Simulation summary

crystal & space group & case & observed & method & remark & result \\
\hline
rhombohedral CaB2TeO6 & R-3, #148 & - & - & r2SCAN & - & mean Bader basin volume (Ca) 11.9 Å³; mean Bader basin volume (B) 1.6 Å³; mean Bader basin volume (Te) 13.7 Å³; mean Bader basin volume (O) 14.8 Å³ \\
RhSb2 & P21/c & - & - & HSE06+SOC & - & undoped Seebeck coefficient (300 K) 60 μV/K; undoped Seebeck coefficient (600 K) 29 μV/K; undoped Seebeck coefficient (900 K) 19 μV/K \\
orthorhombic Mg3Rh2Ag & Cmmm, #65 & - & - & r2SCAN & - & width of hyperbolic range 0.00 eV; mean interband ε2 from 800 to 2500 nm 36 \\
Ba2MnGaSe5 & Cmc21 & - & - & r2SCAN+rVV10 & - & formation energy -1.46 eV per atom \\
Sr5CaZn6 & Cmmm & - & - & r2SCAN & metallic, and in good metals electrons carry most of the heat & bulk over shear modulus 1.57; longitudinal sound speed 3.59 km/s; transverse sound speed 2.11 km/s; mean sound speed 2.34 km/s; Debye temperature 228 K; minimum lattice thermal conductivity 0.47 W/(m K) \\
tetragonal Zr3Ag5 & P4/mmm, #123 & - & - & r2SCAN & - & elastic constant (C11) 127 GPa; elastic constant (C12) 88.8 GPa; elastic constant (C13) 93.6 GPa; elastic constant (C33) 115 GPa; elastic constant (C44) 63.6 GPa; elastic constant (C66) 55.7 GPa \\
cubic Er3Pd8Sb4 & Fm-3m, #225 & - & - & r2SCAN & - & states at Fermi level with spin-orbit coupling 0.54 per eV per atom \\
tetragonal NbAs(001) with a cubic ErSb(100) overlayer & - & - & - & r2SCAN+rVV10 & - & shortest distance across 2.78 Å \\
Ta4MoS10 & Cmcm & - & - & r2SCAN+rVV10 & - & barrier to sliding 1.78 meV/Å²; barrier to sliding, at the harder gap if there are two 1.78 meV/Å² \\
cubic V3Si & - & - & - & RPBE & - & spin moment of V 0.00 μB \\
cubic MoCu3 & Fm-3m, #225 & - & - & r2SCAN & - & magnetic moment 0.00 μB per atom \\
tetragonal Ag3NOF8(001) surface & P4/n, #85 & - & - & r2SCAN+rVV10 & - & surface ionization energy 6.36 eV \\
monoclinic C2H9N4O4P & Cc, #9 & - & - & r2SCAN+rVV10 shifted to the HSE06 gap & - & onset of direct absorption at 1 per μm 6.51 eV; calculated onset above band gap 0.01 eV; onset of direct absorption at 10 per μm 6.51 eV; direct absorption at 589 nm 0.00 per μm; efficiency of an ideal solar cell 0.5 μm thick by direct absorption 0.0 % \\
cubic PbSiO3 & Pm-3m, #221 & - & PbSiO3 (P2/c): volume = 14.79 Å³/atom (diffraction) & r2SCANh & - & volume 10.1 Å³ per atom \\
tetragonal NbAuAl & I4mm, #107 & neutral vacant Au site, 27-site supercell & - & PBEsol & - & density of states within about 0.4 eV of the Fermi level 0.486 states/eV per atom \\
monoclinic Pb3Se2At2 & C2/m, #12 & - & - & r2SCAN+rVV10 & - & volume 36.7 Å³ per atom \\
Na3Sc3TiS8 & R-3m & - & - & r2SCAN & - & electron effective mass 1.70 electron masses \\
monoclinic Sc2Cr4Al3C3 & C2/c, #15 & - & - & r2SCAN & - & elastic constant (C11) 306 GPa; elastic constant (C12) 55.0 GPa; elastic constant (C13) 66.2 GPa; elastic constant (C22) 303 GPa; elastic constant (C23) 68.2 GPa; elastic constant (C33) 265 GPa \\
Eu2MgZnAl6 & C222 & - & - & PET-OMat-S (machine-learned potential) & - & volume 21.7 Å³ per atom \\
orthorhombic CBrN & Pmmn, #59 & pressurized to 2 GPa & - & HSE06+D3 & - & calculated smallest direct gap 6.349 eV \\
trigonal CsAgOsBr6 & P312, #149 & - & - & r2SCAN+rVV10 & - & electrons per atom (filled shells, Br 4p) 5.4; band centre from the valence band top (filled shells, Br 4p) -2.90 eV \\
orthorhombic SnWO4 & Cmmm, #65 & - & - & r2SCAN & - & nearest neighbours (Sn–O) 1.99 Å; nearest neighbours (W–O) 1.99 Å \\
cubic Sc3PbC & Pm-3m, #221 & - & - & r2SCAN & - & unscreened plasma energy of free electrons 2.92 eV; lowest plasmon 0.61 eV; interband onset 0.78 eV; width of clear window above plasmon 0.17 eV; sunlight absorbed by an opaque piece 55 %; daylight through a 10 nm film 27 % \\
hexagonal Ca2Pd7Al12 & P-6, #174 & - & - & r2SCAN & - & electrons per atom (filled shells, Pd 4d) 9.3; band centre from the Fermi level (filled shells, Pd 4d) -4.06 eV; electrons per atom (filled shells, Al 3p) 2.3; band centre from the Fermi level (filled shells, Al 3p) -3.52 eV \\
KCrO3(IO3) & P21/c & - & - & r2SCAN+rVV10 & - & energy above hull 4 meV/atom; cohesive energy 3.95 eV/atom; density 3.79 g/cm³; formation energy with spin-orbit coupling -1.366 eV/atom \\
CrF5 & C2/c & - & - & r2SCAN+U+rVV10 & - & calculated band gap 0.71 eV \\
monoclinic Cr3MoSe8 & Pm, #6 & temp. 600 K & - & r2SCAN+rVV10 & - & frequency below which heat is carried (50%) 64 cm-1; frequency below which heat is carried (90%) 111 cm-1 \\
hexagonal MgGaAl & P-6m2, #187 & - & - & r2SCAN & - & reflectance (450 nm) 83 %; reflectance (550 nm) 83 %; reflectance (633 nm) 78 %; reflectance (650 nm) 77 % \\
monoclinic RbCaVI2Cl4 & C2, #5 & collinear AFM, moments changing sign from one (110) plane to the next & - & HSE06 & - & largest spin moment on one atom 1.907 μB \\
rhombohedral RbCd4AsP2 & R-3m, #166 & - & - & r2SCAN+rVV10 & - & electron mass (in the ab plane) 0.042 m_e; electron mass (along c) 0.23 m_e \\
AlTe & Fmm2 & - & - & optPBE-vdW & - & formation energy -0.45 eV per atom \\
post-titanite CaGe2O5(010) surface & - & terminated by half a plane of Ge2O2, with O beneath & - & r2SCAN & - & outer atoms move out from slab middle (Ge) -0.39 Å; outer atoms move out from slab middle (O) -0.51 Å \\